{"formula": "ZnPt2Li", "sg": "Fm-3m", "xc": "r2SCAN", "electron-phonon resistivity at 300 K [micro-ohm cm]": 4.2}
{"formula": "breithauptite (NiSb)", "sg": "P63/mmc", "xc": "PBEsol", "electron-phonon resistivity at 300 K [micro-ohm cm]": 8.8}
{"formula": "beta-elemental tin", "sg": "I41/amd", "case": "P = 4 GPa", "xc": "PBEsol", "electron-phonon resistivity at 300 K [micro-ohm cm]": 7.3, "experimental value": "Sn (I41/amd) at ambient pressure: resistivity = 11.5 μΩ cm (293 K, bulk)"}
{"formula": "rock salt lanthanum monosulphide", "case": "P = 2 GPa", "xc": "r2SCAN", "electron-phonon resistivity at 300 K [micro-ohm cm]": 16.5, "experimental value": "LaS (Fm-3m) at ambient pressure: resistivity = 25 μΩ cm (295 K)"}